Formula & Space group & Method & Remark & Result & experiment \\
\hline
orthorhombic GaGeBr3 & Cmcm & r²SCAN+rVV10 & - & distance to the convex hull 199 meV/atom; crystal binding energy relative to isolated atoms 2.84 eV per atom; D_calc 4.55 g/cc & - \\
monoclinic Na3LiMn2O6 & C2/m & r²SCAN+U & - & distance to the convex hull 47 meV/atom; D_calc 3.95 g/cc & - \\
triclinic Ag2Fe(BO3)2 & P-1 & r²SCAN+U & - & distance to the convex hull 69 meV/atom; D_calc 5.47 g/cc & - \\
orthorhombic Y3BiO6 & Cmc21 & r²SCAN & - & distance to the convex hull 96 meV/atom; crystal binding energy relative to isolated atoms 6.31 eV per atom; D_calc 6.57 g/cc; ΔEf with SOC -3.097 eV per atom & - \\
tetragonal Na2CaUS4 & I-4m2 & r²SCAN & - & distance to the convex hull 29 meV/atom; crystal binding energy relative to isolated atoms 4.56 eV per atom; D_calc 4.09 g/cc; ΔEf with SOC -1.874 eV per atom & - \\
monoclinic Y2MgMnO6 & P21/c & r²SCAN+U & - & distance to the convex hull 0.0 meV/atom; D_calc 5.39 g/cc & - \\
triclinic FeP3 & P-1 & r²SCAN & - & distance to the convex hull 28 meV/atom; crystal binding energy relative to isolated atoms 4.06 eV per atom; D_calc 4.50 g/cc & - \\
gamma-glycine (C2H5O2N) & - & r²SCAN+rVV10 & - & distance to the convex hull 89 meV/atom; crystal binding energy relative to isolated atoms 4.40 eV per atom; D_calc 1.67 g/cc & - \\
CuO & P42/mmc & r²SCAN & - & distance to the convex hull 9 meV/atom; crystal binding energy relative to isolated atoms 4.13 eV per atom; D_calc 6.14 g/cc & CuO (C2/c): cohesive energy = 741 kJ/mol (heats of formation); CuO (tenorite, C2/c): density = 6450 kg/m³ \\
Rb2HfSeS2 & Cmcm & r²SCAN+rVV10 & - & distance to the convex hull 0.0 meV/atom; crystal binding energy relative to isolated atoms 4.57 eV per atom; D_calc 4.42 g/cc; ΔEf with SOC -1.702 eV per atom & - \\
monoclinic Cs2HgTl2Te2 & C2/m & r²SCAN+rVV10 & - & distance to the convex hull 100 meV/atom; crystal binding energy relative to isolated atoms 2.35 eV per atom; D_calc 6.37 g/cc; ΔEf with SOC -0.610 eV per atom & - \\
monoclinic Ba6Sb2PCl3 & C2/m & r²SCAN+rVV10 & - & distance to the convex hull 59 meV/atom; crystal binding energy relative to isolated atoms 4.15 eV per atom; D_calc 4.41 g/cc; ΔEf with SOC -1.944 eV per atom & - \\
monoclinic AgInAs2O7 & C2/c & r²SCAN & - & distance to the convex hull 0.0 meV/atom; crystal binding energy relative to isolated atoms 4.15 eV per atom; D_calc 5.38 g/cc & - \\
antiferrodistortive SrTiO3 & - & r²SCAN & - & distance to the convex hull 0.0 meV/atom; crystal binding energy relative to isolated atoms 6.45 eV per atom; D_calc 5.11 g/cc & SrTiO3 (Pm-3m): density = 5.13 g/cm³ (synthetic) \\
rhombohedral Bi2Te2S & R3m & r²SCAN+rVV10 & - & distance to the convex hull 51 meV/atom; crystal binding energy relative to isolated atoms 2.92 eV per atom; D_calc 7.39 g/cc; ΔEf with SOC -0.190 eV per atom & Bi2Te2S (tetradymite, R-3m): density = 7.5 g/cm³ (natural mineral) \\
monoclinic Cs3Rb2KI6 & C2/m & r²SCAN+rVV10 & - & distance to the convex hull 25 meV/atom; crystal binding energy relative to isolated atoms 2.86 eV per atom; D_calc 3.69 g/cc; ΔEf with SOC -1.715 eV per atom & - \\
NiCN2 & P63/mmc & r²SCAN & - & distance to the convex hull 48 meV/atom; crystal binding energy relative to isolated atoms 5.42 eV per atom; D_calc 4.18 g/cc & - \\
triclinic C12H17FN2O3 & P-1 & r²SCAN+rVV10 & - & distance to the convex hull 176 meV/atom; crystal binding energy relative to isolated atoms 4.66 eV per atom; D_calc 1.44 g/cc & - \\
KTaO3 & Pm-3m & r²SCAN & - & distance to the convex hull 0.0 meV/atom; crystal binding energy relative to isolated atoms 6.39 eV per atom; D_calc 7.01 g/cc; ΔEf with SOC -2.924 eV per atom & density = 7.022 g/cm³ (cubic perovskite, calculated from crystal structure), formation enthalpy = -1408 kJ/mol (perovskite, powder, calorimetry) \\
monoclinic SrScH5 & C2/c & r²SCAN & - & distance to the convex hull 26 meV/atom; crystal binding energy relative to isolated atoms 3.10 eV per atom; D_calc 2.91 g/cc & - \\
monoclinic Li3La2PuSe6 & C2/m & r²SCAN+rVV10 & - & distance to the convex hull 33 meV/atom; crystal binding energy relative to isolated atoms 4.65 eV per atom; D_calc 5.61 g/cc; ΔEf with SOC -1.877 eV per atom & - \\
orthorhombic ZrP2O7 & Pnnm & r²SCAN & - & distance to the convex hull 19 meV/atom; crystal binding energy relative to isolated atoms 6.07 eV per atom; D_calc 2.81 g/cc & ZrP2O7 (cubic, Pa-3): density = 3.135 g/cm³ \\
monoclinic Tl2NpCl6 & P21/c & r²SCAN+U & - & distance to the convex hull 0.0 meV/atom; D_calc 4.85 g/cc & - \\
stillwellite-type NdSiBO5 & P31 & r²SCAN & 4f levels left out & distance to the convex hull 0.0 meV/atom; D_calc 4.90 g/cc & - \\
monoclinic Na3Y(PO4)2 & C2/m & r²SCAN & - & distance to the convex hull 11 meV/atom; crystal binding energy relative to isolated atoms 5.40 eV per atom; D_calc 3.33 g/cc & - \\
Tl2PuF6 & Immm & r²SCAN+U & - & distance to the convex hull 0.0 meV/atom; D_calc 7.59 g/cc & - \\
tetragonal Sr6(BP4O16)(PO4) & I-4c2 & r²SCAN & - & distance to the convex hull 7 meV/atom; crystal binding energy relative to isolated atoms 5.88 eV per atom; D_calc 3.69 g/cc & density = 3.683 g/cm³ (tetragonal, X-ray density) \\
monoclinic Sr3La2UN6 & C2/m & r²SCAN & - & distance to the convex hull 0.0 meV/atom; crystal binding energy relative to isolated atoms 5.34 eV per atom; D_calc 6.74 g/cc; ΔEf with SOC -1.409 eV per atom & - \\
CaGeO3 perovskite & Pnma & r²SCAN & - & distance to the convex hull 65 meV/atom; crystal binding energy relative to isolated atoms 5.37 eV per atom; D_calc 5.15 g/cc & density = 5.17 g/cm³ (perovskite) \\
rhombohedral PaFeH6 & R-3m & r²SCAN & - & distance to the convex hull 0.0 meV/atom; crystal binding energy relative to isolated atoms 3.42 eV per atom; D_calc 8.31 g/cc; ΔEf with SOC -0.286 eV per atom & - \\
C38H20F12N4O4Pd2 & P-1 & r²SCAN+rVV10 & - & distance to the convex hull 314 meV/atom; crystal binding energy relative to isolated atoms 5.27 eV per atom; D_calc 2.06 g/cc & - \\
cubic Ba2MgNpO6 & Fm-3m & r²SCAN & - & distance to the convex hull 0.0 meV/atom; crystal binding energy relative to isolated atoms 5.95 eV per atom; D_calc 7.20 g/cc; ΔEf with SOC -3.259 eV per atom & formation enthalpy = -3096.9 kJ/mol (298.15 K) \\